## NdAg2Si2 (I4/mmm)
r²SCAN results
λe-ph: 0.22
partial λ of the lowest three phonon branches relative to λ_tot: 18 %
Tc (superconducting, no 4f moments): 0.00 K
anisotropic superconducting Tc neglecting 4f magnetic moments: 0.00 K
γ (with electron-phonon mass enhancement): 3.0 mJ/(K² mol of formula units)
density of states at the Fermi level for both spins: 0.21 per eV per atom

## MgV4O10·4H2O (P-1, No. 2)
r2SCAN+U results
modulus of rigidity: 21.8 GPa
modulus of elasticity in tension: 56.0 GPa
Poisson's ratio: 0.29
ρ: 2.61 g/cc
bulk modulus (K): 36.7 GPa
universal anisotropy factor AU: 2.2

## MnAg7AuCu2 (Cm, No. 8)
vdW-DF2 results
remark: doubtful: it includes the strain energy of another functional's geometry
energy relative to the composition-weighted average of MnAu8Cu2 and MnAg8Cu2 in their C2/m forms: -15.07 meV/atom

## LuOH (R-3m, No. 166)
r²SCAN results
mh* (harmonic average over directions): 0.826 m₀

## SrAuF4 (I4/mcm, No. 140)
r²SCAN results
average electron effective mass: 43.00 m₀

## CeRu4P12 (Im-3)
r²SCAN results
E_hull: 0.0 meV/atom
cohesive energy: 4.88 eV per atom
ρ: 5.80 g/cc

## potassium calcium carbonate fluoride (P-6m2, No. 187)
r2SCAN shifted to the HSE06 gap results
ordinary index no at 589 nm (E ⊥ c): 1.58
index of refraction for c-polarized light (589 nm): 1.47

## CsTlIn2I4 (P2/m, No. 10), neutral I monovacancy (VI) (next to 1 Cs, 3 In and 2 Tl), 32 atoms per supercell, pure elements as reference
PBEsol results
defect formation energy: 2.76 eV

## magnesium germanium nitride (R-3m, No. 166)
PBEsol results
average electron effective mass: 0.39 m₀

## Rb2NpNbO6 (Fm-3m)
r2SCAN shifted to the HSE06 gap results
refractive index in the long-wavelength limit: 2.18
high-frequency dielectric constant: 4.76
index of refraction at 589 nm: 2.27
direct absorption onset at α = 1 μm⁻¹: 3.00 eV
theoretical energy difference ΔE (absorption onset minus band gap): 0.47 eV
direct absorption onset at α = 10 μm⁻¹: 3.19 eV

## Pd2NbGa (P4/mmm)
r²SCAN results
bare Drude plasma energy: 5.90 eV
lowest bare plasma energy over all polarisations: 5.38 eV
lowest plasmon frequency: 12.38 eV
−ε′/ε″ (633 nm): 0.38
solar energy absorption of an opaque layer: 38 %
T_lum (film thickness 10 nm): 31 %

## BaAg3Sb2 (C2/m, No. 12)
r2SCAN+rVV10 results
number of 5p electrons per antimony atom in filled states: 4.2
normalized first moment of the occupied Sb 5p projected density of states about EF: -2.79 eV

## amorphous tellurium-oxygen (33.3 at.% Te and 66.7 at.% O), C dopant on an O site (CO)
HSE06 results
remark: this method failed its lab check; a learned potential made the glass; the carrier often lies away from the defect
standard deviation of the (+2/+1) charge transition level above the VBM across sites: 0.42 eV
standard deviation of the (+1/0) charge transition level above the VBM across sites: 0.26 eV
standard deviation of the (0/-1) charge transition level above the VBM across sites: 0.30 eV
standard deviation of the (-1/-2) charge transition level above the VBM across sites: 0.17 eV

## indium monosulfide (Fm-3m, No. 225)
r2SCAN+rVV10 results
net transport spin polarization along the majority-spin direction: 0.00 %
Fermi velocity (RMS average): 8.29 10⁵ m/s
smallest principal plasma frequency: 6.46 eV
ρ0λ: 10.6 10⁻¹⁶ Ω m²
resistivity–mean free path product along the most favorable axis: 10.6 10⁻¹⁶ Ω m²
resistivity × electron MFP, worst axis: 10.6 10⁻¹⁶ Ω m²

## RbTe (Pbam, No. 55), uniaxial strain ε = +1.6% along [100]
PBEsol results
remark: doubtful
average electron effective mass: 0.76 m₀

## infinite-layer SrCuO2, +4.5% shear, axes [110] and [001]
HSE06 results
remark: without LO-TO splitting
highest Γ-point phonon frequency: 510 cm⁻¹
experiment: unstrained SrCuO2 (Cmcm): highest zone-centre phonon 580 cm⁻¹ (single crystal, polarized far-infrared reflectivity fit)

## carbon (Fd-3m, No. 227), -1.5% [110] uniaxial strain, lateral dimensions fixed
GFN1-xTB (tight binding) results
E_strained − E_unstrained: 5.069 meV/atom
uniaxial stress (tension positive): -19.72 GPa

## K2PbSe2 (P-3m1, No. 164)
PBEsol results
Voigt–Reuss–Hill shear modulus: 9.04 GPa
E_Hill: 24.27 GPa
elastic constant C11: 43.02 GPa
elastic constant C12: 20.18 GPa
elastic constant C13: 23.30 GPa

## BaCaAuN (Cmcm)
HSE06 results
theoretical band gap Eg: 0.00 eV

## SiAsCl (R3m)
r2SCAN+rVV10 shifted to the HSE06 gap results
direct absorption onset at α = 1 μm⁻¹: 3.28 eV
theoretical energy difference ΔE (absorption onset minus band gap): 0.61 eV
direct absorption onset at α = 10 μm⁻¹: 3.72 eV
α at 589 nm (direct transitions only): 0.00 per μm
theoretical maximum power conversion efficiency of a 0.5 μm thick solar cell from direct absorption: 1.8 %

## YCuP2 (P4/nmm, No. 129)
r²SCAN results
Fermi-level DOS projected onto Y 4d orbitals (per eV per Y atom): 0.15
Fermi-level DOS projected onto Cu 3d orbitals (per eV per Cu atom): 0.11
Fermi-level DOS projected onto P 3p orbitals (per eV per P atom): 0.26

## Cu2NiSnO4 (P2/m, No. 10)
r2SCAN+U results
E_hull: 20 meV/atom
ρ: 6.29 g/cc
ΔEf with SOC: -1.234 eV per atom

## BaPd2SnAs (I4/mmm, No. 139)
r²SCAN results
theoretical band gap Eg: 0.00 eV

## zinc diarsenide (P43212, No. 96)
r2SCAN shifted to the HSE06 gap results
refractive index in the long-wavelength limit: 3.19
high-frequency dielectric constant: 10.2
index of refraction at 589 nm: 3.94
long-wavelength birefringence: 0.070
Δn at 589 nm: 0.286
direct absorption onset at α = 1 μm⁻¹: 1.93 eV